Calculated properties

MgHg₃Te₄ in #215, holes | r2SCAN+SOC (remark: The undoped crystal's own electrons and holes change the coefficient by 10 μV/K or more up to 10¹⁸ per cm³ at 300 K, up to 10¹⁹ at 600 K and up to 10¹⁹ at 900 K, and the second set's often at heavier doping and lower temperature too. Those values, of which some even have their sign reversed, hang on the gap, and on giving electrons and holes the same relaxation time. r2SCAN usually makes a gap too narrow. HSE06 gives these bands a gap of 0.48 eV) | maximum power factor divided by relaxation time at 900 K with a Seebeck coefficient magnitude of at least 100 μV/K: 31 ×10¹⁰ W/(m K² s)
BiVO(PO4) in P-1 | r2SCAN+SOC | magnetocrystalline anisotropy K: 0.23 MJ/m³ | MCA energy: 0.14 meV per magnetic atom
NaPb₂BiSe₄ in #10 | r2SCAN+rVV10 | cell volume per atom: 27 Å^3/atom
Ni₇Pt₄Ge in #8 | r2SCAN meta-GGA | net spin magnetic moment including spin–orbit interaction: 5.53 μB per formula unit
RbSrPSe₄ in #11 | r2SCAN+rVV10 | electron effective mass: 0.75 m0
CsZnSbTe3 in Cmcm | r2SCAN+rVV10 | total DOS at the Fermi energy calculated with SOC: 0.04 per eV per atom
Cs₂Ca₂Be₃F₁₂ in #198 | r2SCAN meta-GGA | formation energy relative to the convex hull: 0.0 meV/atom | atomisation energy per atom: 5.13 eV atom⁻¹ | density: 3.31 g/cm3
RuRhGaSn in #216 | r2SCAN meta-GGA | cell volume per atom: 15 Å^3/atom
a-SiO₂ on Ge | dielectric-dependent PBE0 (remark: a learned potential made the glass; this method failed its lab check) | calculated insulator band gap: 9.830 eV
MgCN₂ in #166, +0.5% axial strain in the [0001] direction | DD-r2SCANH | calculated E_g^dir: 7.264 eV
NbMoCo in #8, ordered, space group Cm | HSE06 hybrid DFT (remark: doubtful: it includes the strain energy of another functional's geometry) | ΔE relative to the I4mm configuration: 121.8 meV/atom
AuSbF₆ in #225, electrons | r2SCAN+SOC (remark: The undoped crystal's own electrons and holes change the coefficient by 10 μV/K or more up to 10¹⁹ per cm³ at 600 K and up to 10¹⁹ at 900 K, and the second set's often at heavier doping and lower temperature too. Those values hang on the gap, and on giving electrons and holes the same relaxation time. r2SCAN usually makes a gap too narrow. HSE06 gives these bands a gap of 1.70 eV) | S at carrier concentration 1e+18 cm⁻³ and T = 900 K: -215 μV/K | S at carrier concentration 1e+19 cm⁻³ and T = 900 K: -219 μV/K | S at carrier concentration 1e+20 cm⁻³ and T = 900 K: -161 μV/K
LiTaO₂ in #194, N_O center, growth conditions giving the lowest defect formation energy | r2SCAN with HSE06 band edges (remark: further charges may be stable) | formation energy (charge -1, Fermi level at VBM): 1.44 eV
LiAl(PO₄)(OH) in #2 | r2SCAN meta-GGA | cell volume per atom: 9 Å^3/atom [lab value: volume = 8.90 Å³/atom (diffraction)]
Cu₃Nb(PO₄)₄ in #6 | r2SCAN meta-GGA (remark: has imaginary modes; without LO-TO splitting) | highest optical phonon frequency at Γ: 1233 cm-1
monoclinic KHoW₂O₈ (110) surface, top layer O, then 2 O | r2SCAN meta-GGA | outward shift δz of outer O atoms with respect to mid-slab: 0.02 Å
ZrSi2-type HfGe₂, -1% axial strain in the [001] direction | GGA-PBEsol | calculated band gap: 0.0 eV [lab value: unstrained HfGe2 (Cmcm): band gap = 0 eV (a metal, no gap)]
Sr₃YFeO₆ in #167 | HSE06 hybrid DFT | magnitude of the largest Fe magnetic moment within atomic spheres: 4.01 Bohr magnetons | magnitude of the largest O magnetic moment within atomic spheres: 0.11 Bohr magnetons
GeAsTe₂ in #47 | r2SCAN+rVV10 | elastic stiffness C44: 13.1 GPa | elastic stiffness C55: 12.7 GPa | elastic stiffness C66: 63.8 GPa
cation-ordered rocksalt Li₃NbO₄, Nb_Li center | HSE06 hybrid DFT | (3+/4+) CTL above the VBM: 3.02 eV | (3+/4+) CTL below the CBM: 2.62 eV | (2+/3+) CTL above the VBM: 3.18 eV | (2+/3+) CTL below the CBM: 2.46 eV | (+/2+) CTL above the VBM: 3.99 eV | (+/2+) CTL below the CBM: 1.65 eV
baddeleyite-type HfO₂, nearest-neighbor S_O–Oᵢ pair | PBE0 (remark: S_O–O_i(0) has rearranged away from the named sites) | (2-/0) CTL above the VBM: 3.57 eV
FrNiCoF6 in Imma | r2SCAN+U | magnetization M: 0.2 μB/atom
CdZnTe₂ (101) surface in #122, top layer half a plane of Te, then Zn | r2SCAN+rVV10 | specific surface energy: 0.6 J/m^2
C₅H₅N₆NaO in #14 | HSE06 hybrid DFT | calculated band gap: 4.5 eV
Bi₃CmO₆ in #146 | r2SCAN meta-GGA | electron density-of-states effective mass: 3.5 m0 | effective conduction band density of states (300 K): 1.6e+20 per cm³ | ΔE to next CB (same spin): 0.43 eV | energy separation to the opposite-spin conduction band minimum: 0.01 eV | m_h*: 1.5 m0 | hole DOS effective mass: 1.5 m0
Au₂Ge₃ in #194 | r2SCAN meta-GGA | Au–Ge nearest-neighbor distance: 2.62 Å
Sc₂SbTe in #123 | HSE06 hybrid DFT | cell volume per atom: 25 Å^3/atom
substitutional S on the As site at the Al₀.₂₅Ga₀.₇₅As/GaAs(001) interface, 0.78 x 10^14 cm^-2 | r2SCAN meta-GGA | energy of segregation to the interface from within GaAs: -0.09 eV | energy of segregation to the interface from within Al₀.₂₅Ga₀.₇₅As: 0.00 eV
Sc₃Ga₅O₁₂ in #230, Cl_O center, growth conditions giving the lowest defect formation energy | r2SCAN with HSE06 band edges (remark: further charges may be stable) | formation energy with the Fermi level at midgap: 1.68 eV
TaMn in Pm-3m | GGA-PBEsol | shear modulus G: 117 GPa | Young's modulus: 306 GPa
Na₂RaCl₄ in #63 | r2SCAN+rVV10 | electron effective mass: 0.63 m0
Hg₂SiS₄ in #121 | r2SCAN+rVV10 | electron mass m* in the basal (ab) plane: 0.19 m0 | electron effective mass along c: 0.32 m0